First-principles data

formula  symmetry  method  lowest optical phonon at the zone centre (negative if imaginary) [cm⁻¹]  mean linear thermal expansion coefficient at 300 K [10⁻⁶/K]  mean Grüneisen parameter at 300 K  heat capacity at constant pressure at 300 K [J/(mol K)]  entropy at 298.15 K [J/(mol K)]  experiment
As2GaIn  R-3m  DFT-PBEsol  77.06  19.45  2.238  102.72  174.28  -
potassium tantalum oxide (KTaO3)  Pm-3m  PET-OMAD-S (machine-learned potential)  107.5  6.905  1.501  102.50  111.85  linear thermal expansion coefficient 6.7 10⁻⁶/K (cubic perovskite, single crystal), Grüneisen parameter 1.3 (perovskite, single crystal, 298 K), heat capacity 100 J/(mol K) (powder, 303.15 K, differential scanning calorimetry)
CaGe  Cmcm  PET-OMAD-S (machine-learned potential)  88.77  17.74  1.532  48.78  70.40  -
chalcopyrite lithium gallium ditelluride (LiGaTe2)  -  DFT-PBEsol  41.82  9.252  0.620  93.48  154.04  linear thermal expansion coefficient 9.8 10⁻⁶/K (chalcopyrite, 303 to 563 K, variable-temperature powder XRD)